DFT results

Compound & Space group & Case & experiment & Method & Remark & Result \\
\hline
LaCuS2 & P3m1 & - & - & PBEsol & - & lowest optical phonon at the zone centre (negative if imaginary) 73.22 cm⁻¹ \\
pyrite-type CdSe2 & - & - & - & r2SCAN+rVV10 & - & highest phonon frequency 272 cm-1; mean phonon frequency 124 cm-1; Debye temperature of the mean phonon frequency 238 K; widest phonon gap 102 cm-1; zero point energy 23.1 meV/atom; isochoric specific heat at 298 K 0.267 J/(g K) \\
NaH2PO4·2H2O & P212121 & - & - & r2SCAN & signs depend on the cell's orientation & piezoelectric strain coefficient (d14) -1.0 pC/N; piezoelectric strain coefficient (d25) -3.2 pC/N; piezoelectric strain coefficient (d36) -3.2 pC/N \\
pucherite (bismuth vanadate) & - & vanadium self-interstitial & - & DD-RSH-CAM & further charges may be stable & transition level below conduction band (+5/+4) 3.87 eV; transition level above valence band (+4/+3) 1.84 eV; transition level below conduction band (+4/+3) 2.67 eV \\
In18Ga6SbSe23 & P31m & - & - & r2SCAN+D3(BJ) & doubtful & largest spin moment on one atom 0.034 μB \\
KCuTe & P-6m2 & - & KCuTe (P63/mmc): volume = 28.57 Å³/atom (diffraction) & PBEsol & - & volume 28.1 Å³/atom \\
Cs2SnS3 & C2/m & - & - & r2SCAN+rVV10 & - & electrons per atom (filled shells, Cs 5p) 6.0; band centre from the valence band top (filled shells, Cs 5p) -7.26 eV; electrons per atom (filled shells, Sn 5s) 1.2; band centre from the valence band top (filled shells, Sn 5s) -7.70 eV; electrons per atom (filled shells, Sn 5p) 2.0; electrons per atom (filled shells, S 3p) 4.9 \\
BaSrSn2 & Cmcm & - & - & r2SCAN & - & mean Bader charge (Ba) 1.16 e; mean Bader charge (Sr) 1.34 e; mean Bader charge (Sn) -1.25 e \\
ZnCrTi(PO4)3 & R3c & - & - & HSE06 & - & sizes of the largest moments within atomic spheres (Cr) 2.41 μB \\
Ga3BN2Sb2 & Pm & - & - & HISS & - & calculated band gap 0.00 eV \\
Na2ZnGeO4 & P2/m & temperature: 300, grain: 20 & - & Boltzmann equation in r2SCAN & - & mean lattice thermal conductivity at 300 K by the Boltzmann equation in r2SCAN 6.54 W/(m K); lattice thermal conductivity in its worst direction at 300 K by the Boltzmann equation in r2SCAN 4.79 W/(m K); ratio of the best direction's lattice thermal conductivity to the worst's at 300 K by the Boltzmann equation in r2SCAN 1.72; mean width of the phonons, as a share of their frequency, at 300 K by the Boltzmann equation in r2SCAN 3.06 %; share of the lattice thermal conductivity that is tunnelling between modes at 300 K by the Boltzmann equation in r2SCAN 6.55 %; mean lattice thermal conductivity in r2SCAN at 300 K in grains of 20 nm 3.58 W/(m K) \\
LaOF(101) (P4/nmm) covered by TiN(100) (Fm-3m), lattice match 2 & - & - & - & r2SCAN+rVV10 & - & shortest distance across 2.06 Å; interface dipole 0.448 eV \\
V3RhN & Pm-3m & - & - & r2SCAN & - & permittivity at 633 nm (ε1) -2.7; permittivity at 633 nm (ε2) 29 \\
Ba6Ni5O15 & R32 & - & - & r2SCAN & - & shear modulus 51 GPa; Young's modulus 132 GPa \\
Sc3RuIr2In3 & P-62m & - & - & PET-OMAD-S (machine-learned potential) & - & elastic constant C44 59.41 GPa; Poisson's ratio (Hill average) 0.359; longitudinal speed of sound in a polycrystal 4.324 km/s; transverse speed of sound in a polycrystal 2.029 km/s; elastic Debye temperature 259.1 K \\
Li2Fe(HPO4)(PO4) & P21 & - & - & r2SCAN+U & - & Neel temperature 25 K; mean field temperature 34 K; Curie Weiss temperature -36 K; magnon bandwidth 3.6 meV; fastest magnon speed 2.2 km/s; slowest magnon speed 0.93 km/s \\